Experimental results

formula & method & volume of the unit cell \\
\hline
HoMg (Pm-3m, 2 atoms per cell, diffraction) & experiment & 53.07 Å³, or 26.54 Å³ per atom \\